## rutile SnO2, (001) face, film thickness 4.9 Å
rigid-ion Morse (force field) results
surface energy γ: 2.7 J m-2

## LuInGa2O6 (P-1)
DD-r2SCANH with spin-orbit coupling results
difference between the lowest direct and fundamental band gaps (E_dir − E_g) in DD-r2SCANH: 0.00 eV

## RhPtAl2 (P4/mmm)
DFT-LDA results
E_f: -1.0 eV atom⁻¹

## CaHgO2 (R-3m)
GGA-PBEsol results
density: 6.598 g/cc
average distance from each atom to its closest neighbor: 2.071 Å
lattice parameter along the a axis: 3.568 Å
lattice parameter c: 18.67 Å
average distance from the Ca site to its 6 nearest neighbors: 2.352 Å

## Sb4Se3Te3 (Pm, #6), nanosheet, layer count 1
PBE+D3(BJ) results
remark: doubtful
cleavage energy E_cl: 0.4 J m-2

## Mo2ZrO8 (P213, #198)
r2SCAN+U results
E_f: -2.4 eV atom⁻¹

## ZnCdS2 (P3m1, #156)
GGA-PBEsol results
elastic tensor component C33: 127.1 GPa
elastic tensor component C44: 19.83 GPa
ν (Hill average): 0.345
v_L (polycrystal): 4.631 km/s
aggregate shear-wave velocity V_S: 2.250 km/s
θ_D^el: 268.9 K

## PdK2C2 (Fddd, #70)
r2SCAN+rVV10 results
theoretical direct band gap: 1.62 eV
experiment: PdK2C2 (P-3m1): smallest direct gap 2.55 eV (powder, diffuse reflectance)

## SbPO4 (P21/m)
r2SCAN+D4 results
net magnetic moment μ: 0.0 μB/atom

## ZrSiC2 (R3m)
GGA-PBEsol results
E_f: 0.4 eV atom⁻¹

## coloradoite (HgTe), pressure: 4 GPa
GGA-PBEsol results
V/N: 32 Å³/atom
experiment: HgTe (F-43m) at ambient pressure: volume 33.50 Å³/atom (diffraction)

## Ti2SrBaO6 (Pmm2, #25), pressure: 6 GPa
GGA-PBEsol results
ε_∞ (isotropic average): 6.476
direction-averaged n(0): 2.545
experiment: Ba0.5Sr0.5TiO3 (alloy, Pm-3m): electronic permittivity 5.37 (298 K, square of refractive index, film deposited at 0% OMR, refractive index squared), refractive index 2.37 (film, at 600 nm, 298 K)